DFT results

r²SCAN predicts that Mg17Al11Sn (#8) has a principal component of the electric field gradient at the tin site of 3.83 ×10²¹ V/m² and an EFG asymmetry (Sn) of 0.26.
r²SCAN predicts that TiVMoMn (#216) has a R at λ = 450 nm of 56 %, a R at λ = 550 nm of 54 %, a R at λ = 633 nm of 55 % and a R at λ = 650 nm of 55 %.
r2SCAN with HSE06 band edges predicts that Sc on Hf's site in K2HfH6 (P-62m) (remark: further charges may be stable) has a charge-state transition level (+/-) referenced to the VBM of 2.30 eV and a charge-state transition level (+/-) under the CBM of 2.58 eV.
r²SCAN gives LiNbOsAl (#216) an Im ε_inter at ħω = 3 eV of 13 and an Im ε_inter at ħω = 5 eV of 13.
HSE predicts that a rubidium monovacancy (V_Rb) in RbLiMoO4 (#9) (remark: further charges may be stable) has a charge-state transition level (0/-) referenced to the VBM of 0.69 eV and a charge-state transition level (0/-) under the CBM of 5.45 eV.
HSE predicts that CeGdGa2I2 (#156) has a calculated smallest direct band-gap energy E_g,dir of 0.42 eV.
r2SCAN with HSE06 band edges predicts that magnesium incorporated on the gallium sublattice (Mg_Ga) in GaAl3P4 (#215) (in the growth regime where the defect forms most readily) has a formation energy for E_F in the middle of the band gap of 0.62 eV.
r²SCAN gives Ti2Bi (I4/mmm) a principal component of the electric field gradient at the bismuth site of -14.7 ×10²¹ V/m², an EFG asymmetry (Bi) of 0.04, a Bi quadrupolar coupling constant C_Q (absolute value) of 150 MHz and a Bi NQR frequency ν_NQR (highest line) of 25.0 MHz.
HSE predicts that sulfur incorporated on the oxygen site (S_O) in amorphous Al2O3 (⟨…⟩ over sites) (remark: this method failed its lab check; a learned potential made the glass) has a charge-state transition level (2+/+) referenced to the VBM of 1.99 eV, a charge-state transition level (2+/+) under the CBM of 3.47 eV, a charge-state transition level (+/0) referenced to the VBM of 1.34 eV, a charge-state transition level (+/0) under the CBM of 4.12 eV, a charge-state transition level (2+/0) referenced to the VBM of 1.67 eV and a charge-state transition level (2+/0) under the CBM of 3.80 eV.
r²SCAN predicts that Nb3GeC2 (P63/mmc) has a density of states at the Fermi energy of 0.46 per eV per atom.
AM05 predicts that cubic Laves phase Au2Pb ((001) plane strained biaxially by -1.5%) has a lowest zone-centre optic mode frequency (negative when imaginary) of -26.28 cm⁻¹.
In experiments on unstrained BaSi2 (Pnma), the band gap is 1.24 eV (diffuse reflectance). GGA-PBEsol predicts that EuGe2-type BaSi2 (uniaxial [11-20] strain of -2.4%, laterally clamped) has a calculated bandgap energy of 0.00 eV.
r2SCAN+rVV10 predicts that MnTi2S6 (#164) has a formation energy per atom of -1.28 eV atom⁻¹.
r²SCAN gives layered hexagonal MgMoN2 (absolute temperature 600 K) a lattice thermal conductivity along the a axis of 31 W/m·K, a lattice thermal conductivity κ_l in the b direction of 31 W/m·K and a κ_lat (c axis) of 13 W/m·K.
r²SCAN predicts that ErRh2CuB (#123) (remark: 4f moments left out) has a net spin moment of 0.00 Bohr magnetons per atom.
rMS-RPBEl gives TiPtHg (P4/nmm) (+3.6% shear strain between [100] and [001]) a mean density of states in a window of roughly ±0.2 eV centred on E_F of 0.774 states/eV per atom, a strain energy E_s of 2.467 meV per atom and a shear stress τ of 1.468 GPa.